Task: estimate the r2SCAN result for monoclinic UFeH₆ in C2/m, no. 12.
Answer: ΔH_f -0.24 eV per atom

Q: What does r2SCAN+rVV10 give for rhombohedral Pt₂Te₃ in R-3m, no. 166?
A: The ΔH_f is -0.41 eV per atom.

Q: What does BEEF-vdW give for monoclinic HfZrS₂Se₂ in C2/m, no. 12?
A: The ΔH_f is -1.48 eV per atom.

Q: What does r2SCAN give for FeTe2 in Pa-3?
A: The ΔH_f is -0.04 eV per atom.
In the lab, FeTe2 (Pnnm) shows a formation enthalpy of -17.2 kcal/mol (298 K).

Q: What does MACE-MPA-0 (machine-learned potential) give for cubic FeCu₇ in Fm-3m, no. 225?
A: The ΔH_f is 0.11 eV per atom.

Q: What does r2SCAN give for orthorhombic CaLaPdZn in Amm2, no. 38?
A: The ΔH_f is -0.55 eV per atom.

Task: estimate the HSE06 result for Mg2SnS2Te in P3m1 (remark: doubtful: it includes the strain energy of another functional's geometry).
Answer: ΔH_f -0.93 eV per atom

Task: estimate the LDA result for triclinic Hf₂Pt₂S₆TeSe in P1, no. 1 (remark: doubtful: it includes the strain energy of another functional's geometry).
Answer: ΔH_f -1.07 eV per atom

Task: estimate the HSE06 result for orthorhombic PbAl₂ZrO₆ in Amm2, no. 38.
Answer: ΔH_f -2.78 eV per atom

Q: What does HSE06 give for hexagonal Ti₃MgN₂ in P6₃/mmc, no. 194?
A: The ΔH_f is -1.28 eV per atom.

Task: estimate the r2SCAN result for trigonal Al₂Zr₅N₇ in P3m1, no. 156.
Answer: ΔH_f -1.73 eV per atom

Q: What does r2SCAN+U give for rhombohedral Ni₂FePdO₆ in R3, no. 146?
A: The ΔH_f is -1.06 eV per atom.

Q: What does PET-OMat-S (machine-learned potential) give for TaMoIrRh in Pmmm?
A: The ΔH_f is -0.42 eV per atom.

Q: What does r2SCAN give for MnFe2Al3 in Pmmm?
A: The ΔH_f is -0.25 eV per atom.

Task: estimate the SOGGA result for rhombohedral Ga₃B₂NAs₄ in R3m, no. 160.
Answer: ΔH_f 0.02 eV per atom

Q: What does PBEsol give for monoclinic BaPbHfZrO₆ in Cm, no. 8?
A: The ΔH_f is -2.97 eV per atom.

Q: What does r2SCAN give for monoclinic Sr₂IrSn₂ in C2/m, no. 12?
A: The ΔH_f is -0.65 eV per atom.

Q: What does r2SCAN give for monoclinic ZrTiNi₄Si₁₂ in C2/m, no. 12?
A: The ΔH_f is -0.26 eV per atom.

Task: estimate the optB88-vdW result for monoclinic PbSn₄CdSe₆ in P2/m, no. 10.
Answer: ΔH_f -0.55 eV per atom

Q: What does r2SCAN give for monoclinic Ag₄ZnPd₃O₈ in C2/m, no. 12?
A: The ΔH_f is -0.54 eV per atom.

Q: What does HSE06 give for orthorhombic Pt₅Zn in Cmmm, no. 65?
A: The ΔH_f is -0.33 eV per atom.

Task: estimate the PBEsol result for Ti2IrB2 in P4/mbm.
Answer: ΔH_f -1.00 eV per atom

Task: estimate the HSE06 result for ZrTiSn in P4/nmm (remark: doubtful: it includes the strain energy of another functional's geometry).
Answer: ΔH_f -0.51 eV per atom

Q: What does r2SCAN give for orthorhombic TlLuSiS₄ in P2₁2₁2₁, no. 19?
A: The ΔH_f is -1.31 eV per atom.

Q: What does r2SCAN give for NaCl-type MgPo?
A: The ΔH_f is -0.71 eV per atom.

Q: What does r2SCAN+rVV10 give for orthorhombic HgGaSbTe in Pmn2₁, no. 31?
A: The ΔH_f is -0.19 eV per atom.

Task: estimate the r2SCAN result for monoclinic Ba₅Si₂N₆ in C2/m, no. 12.
Answer: ΔH_f -1.05 eV per atom

Task: estimate the r2SCAN result for orthorhombic IrPTe in Pca2₁, no. 29.
Answer: ΔH_f -0.58 eV per atom

Task: estimate the HSE06+D3 result for GdRh2 in Fd-3m.
Answer: ΔH_f -0.86 eV per atom
In experiments on it, the formation enthalpy is -196.2 kJ/mol (powder, direct synthesis calorimetry).

Task: estimate the mBEEF result for tetragonal HfFeIr₂Co₂Ga₂ in P-4m2, no. 115 (remark: doubtful: it includes the strain energy of another functional's geometry).
Answer: ΔH_f -0.56 eV per atom

Task: estimate the r2SCAN result for Nb6WMo in Amm2.
Answer: ΔH_f -0.03 eV per atom

Q: What does r2SCAN give for rock-salt YAs?
A: The ΔH_f is -1.82 eV per atom.
When YAs (Fm-3m) is measured, the formation enthalpy is -324 kJ/mol (298 K, thermochemical tables).